Computed values

crystal & symmetry & system & functional & result & measured \\
\hline
ZrRu2Ge & Fm-3m & - & r2SCAN & one-dimensional r.m.s. amplitude of vibration of ruthenium atoms at 0 K 0.032 Å; one-dimensional r.m.s. amplitude of vibration of zirconium atoms at 0 K 0.032 Å; one-dimensional r.m.s. amplitude of vibration of germanium atoms at 0 K 0.038 Å & - \\
InZrY2C & P4/mmm & - & r2SCAN & DOS at EF 0.41 per eV per atom & - \\
C12H12N6O4 & P-1 & - & r2SCAN+rVV10 shifted to the HSE06 gap & n(0) 1.76; high-frequency dielectric constant 3.11; index of refraction n for 589 nm light 1.81; birefringence in the long-wavelength limit 0.550; birefringence at a wavelength of 589 nm 0.613; constringence 22 & - \\
AlCr2VS6 & R3 & - & r2SCAN & electron eff. mass (ab plane) 3.3 m_0; electron effective mass along the c axis 5.4 m_0 & - \\
CaO2H2 & P-3m1 & - & r2SCAN+rVV10 and r2SCAN & Fröhlich polaron constant α of conduction electrons 2.66; polaron binding energy for electrons 190 meV; polaron effective mass m*p (electron) 0.85 m_0; valence-band Fröhlich constant 5.46; binding energy of the hole polaron 406 meV; mean LO phonon frequency ωLO 69 meV & - \\
In2As2Te5 & P-3m1 & - & vdW-DF-cx & total magnetic moment per atom 0.00 μ_B/atom & - \\
CaAs2O6 & P-31m & As self-interstitial (As_{i}) & r2SCAN with HSE06 band edges & trap level Et − Ev (0/1−) 5.15 eV; trap depth Ec − Et (0/1−) 0.56 eV & - \\
Nb2BaO6 & C2/m & at the lattice parameters of SrNb2O6 & SOGGA & calculated direct gap Eg,dir 3.341 eV & unstrained Nb2BaO6 (C2221): band gap 3.77 eV (powder, diffuse reflectance) \\